formula & symmetry & case & theory & remark & result & lab value \\
\hline
AlGaSe$_3$ & - & substitutional Sn impurity at the Ga site in a sheet, site fraction 1/6 & rev-vdW-DF2 & - & theoretical widest gap near the Fermi level 1.120 eV; theoretical gap between filled and empty levels 0.203 eV & - \\
strontium orthostannate & Cmce, No. 64 & substitutional Hf impurity at the Sn site, site fraction 1/4 & rev-vdW-DF2 & - & theoretical widest gap near the Fermi level 3.417 eV; theoretical gap between filled and empty levels 3.417 eV & undoped Sr2SnO4 (Cmce): optical gap = 4.6 eV (roughly, at an unstated temperature, by optical absorption) \\
double perovskite Ba$_{2}$UZnO$_{6}$ & - & - & LDA+U & - & theoretical widest gap near the Fermi level 2.985 eV; theoretical gap between filled and empty levels 2.985 eV & - \\
Al$_3$P$_2$Sb & P3m1, No. 156 & substitutional Si impurity at the P site (site 1 of 2), site fraction 1/18 & LDA & - & theoretical widest gap near the Fermi level 0.299 eV; theoretical gap between filled and empty levels 0.000 eV & - \\
ordered LiCl$_{0.5}$Br$_{0.5}$ & P$\bar{4}$m2, No. 115 & - & HSE06 & - & theoretical widest gap near the Fermi level 6.484 eV; theoretical gap between filled and empty levels 6.484 eV & - \\
SnSi6C7 & R3 & neutral C interstitial, 28-atom cell & PBEsol & - & theoretical widest gap near the Fermi level 1.027 eV; theoretical gap between filled and empty levels 0.000 eV & - \\
AgAlIn$_4$Se$_8$ & P$\bar{4}$2m, No. 111 & neutral Se vacancy (next to 1 Al and 2 In), 28-atom host supercell & HSE06 & - & theoretical widest gap near the Fermi level 1.280 eV; theoretical gap between filled and empty levels 1.280 eV & - \\
Ba$_2$CaSe$_4$Sn & P2/m, No. 10 & - & sX-LDA & - & theoretical widest gap near the Fermi level 1.906 eV; theoretical gap between filled and empty levels 1.906 eV & - \\
Ca$_5$CoO$_6$ & C2/m, No. 12 & substitutional N impurity at the O site (site 2 of 2), site fraction 1/18 & HSE06 & - & theoretical widest gap near the Fermi level 3.160 eV; theoretical gap between filled and empty levels 3.160 eV; net spin moment of the cell 10 μB; largest spin moment on one atom 2.759 μB & - \\
Pb2O3 & R-3 & Ge substituting for Pb (6-fold site), 1 in 16 & HSE06 & - & theoretical widest gap near the Fermi level 2.157 eV; theoretical gap between filled and empty levels 2.157 eV & - \\
Ba$_2$O$_5$W & Pnma, No. 62 & substitutional Fe impurity at the W site, site fraction 1/4 & HSE06 & doubtful & theoretical widest gap near the Fermi level 1.680 eV & undoped Ba2O5W (Pnma): band gap = 3.9 eV (powder, UV-vis diffuse reflectance) \\
Cd$_3$Te$_7$Zn$_4$ & R3m, No. 160 & - & HSE06 & - & theoretical widest gap near the Fermi level 1.707 eV; theoretical gap between filled and empty levels 1.707 eV & - \\